{"formula": "CdMgS2", "sg": "R3m", "xc": "PET-OMAD-S (machine-learned potential)", "lowest zone-centre optic mode frequency (negative when imaginary) [cm^-1]": 57.52, "average linear CTE at 300 K [×10⁻⁶ K⁻¹]": 5.005, "Grüneisen γ(300 K)": 0.547, "isobaric heat capacity at 300 K [J/(mol K)]": 90.68, "standard entropy at 298.15 K [J/(mol K)]": 124.56}
{"formula": "Ba2CuO2I", "sg": "R-3m", "xc": "GGA-PBEsol", "lowest zone-centre optic mode frequency (negative when imaginary) [cm^-1]": 43.85, "relative permittivity εr (electronic contribution, averaged over directions)": 4.210, "average linear CTE at 300 K [×10⁻⁶ K⁻¹]": 11.64, "Grüneisen γ(300 K)": 1.090, "isobaric heat capacity at 300 K [J/(mol K)]": 136.62, "standard entropy at 298.15 K [J/(mol K)]": 222.90}
{"formula": "MgZnTe2", "sg": "R3m", "xc": "GGA-PBEsol", "lowest zone-centre optic mode frequency (negative when imaginary) [cm^-1]": 39.16, "average linear CTE at 300 K [×10⁻⁶ K⁻¹]": 6.557, "Grüneisen γ(300 K)": 0.642, "isobaric heat capacity at 300 K [J/(mol K)]": 95.32, "standard entropy at 298.15 K [J/(mol K)]": 159.76}
{"formula": "Li2AuIn", "sg": "F-43m", "xc": "GGA-PBEsol", "lowest zone-centre optic mode frequency (negative when imaginary) [cm^-1]": 119.5, "average linear CTE at 300 K [×10⁻⁶ K⁻¹]": 20.34, "Grüneisen γ(300 K)": 1.688, "isobaric heat capacity at 300 K [J/(mol K)]": 94.56, "standard entropy at 298.15 K [J/(mol K)]": 137.52}
{"formula": "LiPd2Sn", "sg": "Fm-3m", "xc": "GGA-PBEsol", "lowest zone-centre optic mode frequency (negative when imaginary) [cm^-1]": 120.0, "average linear CTE at 300 K [×10⁻⁶ K⁻¹]": 13.85, "Grüneisen γ(300 K)": 2.063, "isobaric heat capacity at 300 K [J/(mol K)]": 95.76, "standard entropy at 298.15 K [J/(mol K)]": 140.64}
{"formula": "YScAlN3", "sg": "P3m1", "xc": "PET-OMAD-S (machine-learned potential)", "lowest zone-centre optic mode frequency (negative when imaginary) [cm^-1]": 142.5, "average linear CTE at 300 K [×10⁻⁶ K⁻¹]": 9.097, "CTE perpendicular to c at 300 K [×10⁻⁶ K⁻¹]": 9.715, "αc at 300 K [×10⁻⁶ K⁻¹]": 7.860, "Grüneisen γ(300 K)": 1.880, "isobaric heat capacity at 300 K [J/(mol K)]": 116.88}
{"formula": "Al3NAs2", "sg": "I-4m2", "xc": "PET-OMAD-S (machine-learned potential)", "lowest zone-centre optic mode frequency (negative when imaginary) [cm^-1]": 84.04, "average linear CTE at 300 K [×10⁻⁶ K⁻¹]": 7.712, "Grüneisen γ(300 K)": 1.067, "isobaric heat capacity at 300 K [J/(mol K)]": 126.48, "standard entropy at 298.15 K [J/(mol K)]": 139.08}
{"formula": "AlH3", "sg": "R-3c", "xc": "PET-OMAD-S (machine-learned potential)", "lowest zone-centre optic mode frequency (negative when imaginary) [cm^-1]": 273.5, "average linear CTE at 300 K [×10⁻⁶ K⁻¹]": 6.608, "CTE perpendicular to c at 300 K [×10⁻⁶ K⁻¹]": -14.71, "αc at 300 K [×10⁻⁶ K⁻¹]": 49.25, "Grüneisen γ(300 K)": 0.299, "isobaric heat capacity at 300 K [J/(mol K)]": 41.20, "experiment": "heat capacity 40.2 J/(mol K) (single crystal, 298 K)"}
{"formula": "TaAgCo2", "sg": "P4/mmm", "xc": "GGA-PBEsol", "lowest zone-centre optic mode frequency (negative when imaginary) [cm^-1]": 102.9, "average linear CTE at 300 K [×10⁻⁶ K⁻¹]": 9.504, "Grüneisen γ(300 K)": 2.205, "isobaric heat capacity at 300 K [J/(mol K)]": 96.24, "standard entropy at 298.15 K [J/(mol K)]": 129.04}
{"formula": "rhombohedral Bi", "sg": "R-3m", "case": "under 2 GPa", "xc": "GGA-PBEsol", "lowest zone-centre optic mode frequency (negative when imaginary) [cm^-1]": 61.03, "average linear CTE at 300 K [×10⁻⁶ K⁻¹]": 5.727, "Grüneisen γ(300 K)": 0.685, "isobaric heat capacity at 300 K [J/(mol K)]": 24.92, "standard entropy at 298.15 K [J/(mol K)]": 54.89, "experiment": "Bi (R-3m) at ambient pressure: Grüneisen parameter 1.1, heat capacity 25.9 J/(mol K) (300 K); Bi (metallic, R-3m) at ambient pressure: standard entropy 13.6 cal/(mol K) (298 K); Bi (α-As type, R-3m) at ambient pressure: linear thermal expansion coefficient 13.4 10⁻⁶/K"}
{"formula": "2H-Si", "xc": "GGA-PBEsol", "lowest zone-centre optic mode frequency (negative when imaginary) [cm^-1]": 93.56, "average linear CTE at 300 K [×10⁻⁶ K⁻¹]": 1.948, "CTE perpendicular to c at 300 K [×10⁻⁶ K⁻¹]": 1.823, "αc at 300 K [×10⁻⁶ K⁻¹]": 2.197, "Grüneisen γ(300 K)": 0.331, "isobaric heat capacity at 300 K [J/(mol K)]": 20.01, "experiment": "Si (Fd-3m): linear thermal expansion coefficient 2.6 10⁻⁶/K (substrate), Grüneisen parameter 0.44 (298 K, heat capacity taken from Debye model, expansion and bulk modulus), heat capacity 20 J/(mol K) (300 K); Si (phase not stated): linear thermal expansion coefficient 2.6 10⁻⁶/K (thermally oxidized Si substrate)"}
{"formula": "w-BN", "sg": "P63mc", "case": "under 8 GPa", "xc": "PET-OMAD-S (machine-learned potential)", "lowest zone-centre optic mode frequency (negative when imaginary) [cm^-1]": 446.2, "average linear CTE at 300 K [×10⁻⁶ K⁻¹]": 1.433, "CTE perpendicular to c at 300 K [×10⁻⁶ K⁻¹]": 1.187, "αc at 300 K [×10⁻⁶ K⁻¹]": 1.926, "Grüneisen γ(300 K)": 0.729, "isobaric heat capacity at 300 K [J/(mol K)]": 16.516, "experiment": "BN (w-BN (wurtzite), P63mc) at ambient pressure: heat capacity 16.51 J/(mol K) (300 K); BN (wurtzite, P63mc) at ambient pressure: linear thermal expansion coefficient 2.7 10⁻⁶/K (296 K), linear thermal expansion coefficient 2.3 10⁻⁶/K (in the basal plane, 300 K), linear thermal expansion coefficient 2.7 10⁻⁶/K (along c, 300 K)"}
{"formula": "YCo2Si2", "sg": "I4/mmm", "xc": "GGA-PBEsol", "lowest zone-centre optic mode frequency (negative when imaginary) [cm^-1]": 176.9, "average linear CTE at 300 K [×10⁻⁶ K⁻¹]": 8.189, "Grüneisen γ(300 K)": 1.520, "isobaric heat capacity at 300 K [J/(mol K)]": 111.00, "standard entropy at 298.15 K [J/(mol K)]": 118.25}
{"formula": "heazlewoodite-type Ni3Se2", "xc": "GGA-PBEsol", "lowest zone-centre optic mode frequency (negative when imaginary) [cm^-1]": 158.1, "average linear CTE at 300 K [×10⁻⁶ K⁻¹]": 10.71, "Grüneisen γ(300 K)": 1.489, "isobaric heat capacity at 300 K [J/(mol K)]": 118.80, "standard entropy at 298.15 K [J/(mol K)]": 149.05}
{"formula": "SrLiP", "sg": "P63/mmc", "xc": "PET-OMAD-S (machine-learned potential)", "lowest zone-centre optic mode frequency (negative when imaginary) [cm^-1]": 92.06, "average linear CTE at 300 K [×10⁻⁶ K⁻¹]": 13.55, "CTE perpendicular to c at 300 K [×10⁻⁶ K⁻¹]": 24.67, "αc at 300 K [×10⁻⁶ K⁻¹]": -8.694, "Grüneisen γ(300 K)": 1.030, "isobaric heat capacity at 300 K [J/(mol K)]": 67.98}
{"formula": "Cs2PtI6", "sg": "Fm-3m", "xc": "GGA-PBEsol", "lowest zone-centre optic mode frequency (negative when imaginary) [cm^-1]": 23.70, "average linear CTE at 300 K [×10⁻⁶ K⁻¹]": 44.22, "Grüneisen γ(300 K)": 1.436, "isobaric heat capacity at 300 K [J/(mol K)]": 233.82, "standard entropy at 298.15 K [J/(mol K)]": 498.33}
{"formula": "CuAl3", "sg": "I4/mmm", "xc": "GGA-PBEsol", "lowest zone-centre optic mode frequency (negative when imaginary) [cm^-1]": 119.1, "average linear CTE at 300 K [×10⁻⁶ K⁻¹]": 20.48, "CTE perpendicular to c at 300 K [×10⁻⁶ K⁻¹]": 21.20, "αc at 300 K [×10⁻⁶ K⁻¹]": 19.05, "Grüneisen γ(300 K)": 2.377, "isobaric heat capacity at 300 K [J/(mol K)]": 96.56}
{"formula": "epsilon-TiH2", "sg": "I4/mmm", "case": "under 6 GPa", "xc": "GGA-PBEsol", "lowest zone-centre optic mode frequency (negative when imaginary) [cm^-1]": 1203, "average linear CTE at 300 K [×10⁻⁶ K⁻¹]": 4.543, "Grüneisen γ(300 K)": 1.063, "isobaric heat capacity at 300 K [J/(mol K)]": 26.763, "standard entropy at 298.15 K [J/(mol K)]": 25.932, "experiment": "TiH2 (Fm-3m) at ambient pressure: linear thermal expansion coefficient 12.53 10⁻⁶/K (powder, 303 to 673 K, in-situ EXAFS); TiH2 (I4/mmm) at ambient pressure: heat capacity 30.3 J/(mol K) (298.15 K), standard entropy 29.7 J/(mol K) (298.15 K)"}
{"formula": "InGa2N3", "sg": "P3m1", "xc": "GGA-PBEsol", "lowest zone-centre optic mode frequency (negative when imaginary) [cm^-1]": 83.86, "average linear CTE at 300 K [×10⁻⁶ K⁻¹]": 4.097, "CTE perpendicular to c at 300 K [×10⁻⁶ K⁻¹]": 4.598, "αc at 300 K [×10⁻⁶ K⁻¹]": 3.096, "Grüneisen γ(300 K)": 0.826, "isobaric heat capacity at 300 K [J/(mol K)]": 111.66}
{"formula": "AuCu3-type YPt3", "xc": "PET-OMAD-S (machine-learned potential)", "lowest zone-centre optic mode frequency (negative when imaginary) [cm^-1]": 121.8, "average linear CTE at 300 K [×10⁻⁶ K⁻¹]": 10.62, "Grüneisen γ(300 K)": 2.369, "isobaric heat capacity at 300 K [J/(mol K)]": 98.52, "standard entropy at 298.15 K [J/(mol K)]": 155.80}
{"formula": "AuCu3-type LaBi3", "xc": "GGA-PBEsol", "lowest zone-centre optic mode frequency (negative when imaginary) [cm^-1]": 74.38, "average linear CTE at 300 K [×10⁻⁶ K⁻¹]": 18.58, "Grüneisen γ(300 K)": 2.386, "isobaric heat capacity at 300 K [J/(mol K)]": 104.48, "standard entropy at 298.15 K [J/(mol K)]": 223.48}
{"formula": "KCu2Se2", "sg": "I4/mmm", "xc": "GGA-PBEsol", "lowest zone-centre optic mode frequency (negative when imaginary) [cm^-1]": 88.20, "average linear CTE at 300 K [×10⁻⁶ K⁻¹]": 24.62, "Grüneisen γ(300 K)": 1.423, "isobaric heat capacity at 300 K [J/(mol K)]": 126.15, "standard entropy at 298.15 K [J/(mol K)]": 205.30}
{"formula": "InAl3P4", "sg": "I-42m", "xc": "PET-OMAD-S (machine-learned potential)", "lowest zone-centre optic mode frequency (negative when imaginary) [cm^-1]": 95.13, "average linear CTE at 300 K [×10⁻⁶ K⁻¹]": 2.800, "Grüneisen γ(300 K)": 0.401, "isobaric heat capacity at 300 K [J/(mol K)]": 170.08, "standard entropy at 298.15 K [J/(mol K)]": 196.96}
{"formula": "BeSO4", "sg": "I-4", "xc": "GGA-PBEsol", "lowest zone-centre optic mode frequency (negative when imaginary) [cm^-1]": 170.2, "average linear CTE at 300 K [×10⁻⁶ K⁻¹]": 14.48, "CTE perpendicular to c at 300 K [×10⁻⁶ K⁻¹]": 24.11, "αc at 300 K [×10⁻⁶ K⁻¹]": -4.777, "Grüneisen γ(300 K)": 0.634, "isobaric heat capacity at 300 K [J/(mol K)]": 86.52, "experiment": "heat capacity 85.7 J/(mol K) (tetragonal, single crystal, 298 K)"}
{"formula": "InAl2As3", "sg": "P3m1", "xc": "GGA-PBEsol", "lowest zone-centre optic mode frequency (negative when imaginary) [cm^-1]": 46.48, "average linear CTE at 300 K [×10⁻⁶ K⁻¹]": 3.915, "CTE perpendicular to c at 300 K [×10⁻⁶ K⁻¹]": 3.752, "αc at 300 K [×10⁻⁶ K⁻¹]": 4.239, "Grüneisen γ(300 K)": 0.504, "isobaric heat capacity at 300 K [J/(mol K)]": 136.56}
{"formula": "In2PN", "sg": "R3m", "xc": "PET-OMAD-S (machine-learned potential)", "lowest zone-centre optic mode frequency (negative when imaginary) [cm^-1]": 62.27, "average linear CTE at 300 K [×10⁻⁶ K⁻¹]": 4.893, "CTE perpendicular to c at 300 K [×10⁻⁶ K⁻¹]": 5.856, "αc at 300 K [×10⁻⁶ K⁻¹]": 2.966, "Grüneisen γ(300 K)": 0.702, "isobaric heat capacity at 300 K [J/(mol K)]": 86.52}
{"formula": "D022 NbPd3", "xc": "GGA-PBEsol", "lowest zone-centre optic mode frequency (negative when imaginary) [cm^-1]": 154.9, "average linear CTE at 300 K [×10⁻⁶ K⁻¹]": 8.883, "CTE perpendicular to c at 300 K [×10⁻⁶ K⁻¹]": 8.288, "αc at 300 K [×10⁻⁶ K⁻¹]": 10.07, "Grüneisen γ(300 K)": 2.283, "isobaric heat capacity at 300 K [J/(mol K)]": 98.08}
{"formula": "Li2RhGa", "sg": "F-43m", "xc": "GGA-PBEsol", "lowest zone-centre optic mode frequency (negative when imaginary) [cm^-1]": 184.4, "average linear CTE at 300 K [×10⁻⁶ K⁻¹]": 14.28, "Grüneisen γ(300 K)": 1.418, "isobaric heat capacity at 300 K [J/(mol K)]": 88.24, "standard entropy at 298.15 K [J/(mol K)]": 103.36}
{"formula": "CsCaH3", "sg": "Pm-3m", "xc": "PET-OMAD-S (machine-learned potential)", "lowest zone-centre optic mode frequency (negative when imaginary) [cm^-1]": 112.4, "average linear CTE at 300 K [×10⁻⁶ K⁻¹]": 18.10, "Grüneisen γ(300 K)": 0.885, "isobaric heat capacity at 300 K [J/(mol K)]": 84.60, "standard entropy at 298.15 K [J/(mol K)]": 107.90}
{"formula": "Mo3Ag", "sg": "Pm-3m", "xc": "GGA-PBEsol", "lowest zone-centre optic mode frequency (negative when imaginary) [cm^-1]": 159.0, "average linear CTE at 300 K [×10⁻⁶ K⁻¹]": 7.611, "Grüneisen γ(300 K)": 2.160, "isobaric heat capacity at 300 K [J/(mol K)]": 97.32, "standard entropy at 298.15 K [J/(mol K)]": 129.80}
{"formula": "AlNi", "sg": "R-3m", "xc": "PET-OMAD-S (machine-learned potential)", "lowest zone-centre optic mode frequency (negative when imaginary) [cm^-1]": 189.9, "average linear CTE at 300 K [×10⁻⁶ K⁻¹]": 13.57, "CTE perpendicular to c at 300 K [×10⁻⁶ K⁻¹]": 16.10, "αc at 300 K [×10⁻⁶ K⁻¹]": 8.514, "Grüneisen γ(300 K)": 1.819, "isobaric heat capacity at 300 K [J/(mol K)]": 45.76, "experiment": "AlNi (Pm-3m): linear thermal expansion coefficient 13.5 10⁻⁶/K (polycrystal, 293 to 473 K, push-rod dilatometry); AlNi (B2 (CsCl type), Pm-3m): linear thermal expansion coefficient 15.1 10⁻⁶/K; AlNi (Pm-3m): heat capacity 45.9 J/(mol K) (300 K)"}
{"formula": "Os", "sg": "P63/mmc", "xc": "GGA-PBEsol", "lowest zone-centre optic mode frequency (negative when imaginary) [cm^-1]": 167.5, "average linear CTE at 300 K [×10⁻⁶ K⁻¹]": 4.719, "CTE perpendicular to c at 300 K [×10⁻⁶ K⁻¹]": 4.233, "αc at 300 K [×10⁻⁶ K⁻¹]": 5.690, "Grüneisen γ(300 K)": 2.192, "isobaric heat capacity at 300 K [J/(mol K)]": 24.22, "experiment": "linear thermal expansion coefficient 5 10⁻⁶/K (273 to 373 K), linear thermal expansion coefficient 4.9 10⁻⁶/K (hcp, in the basal plane), linear thermal expansion coefficient 5.8 10⁻⁶/K (hcp, along c, 323 K), Grüneisen parameter 2.1 (295 K, Grüneisen's first rule), heat capacity 24.69 J/(mol K) (298.15 K, assessment of calorimetric data)"}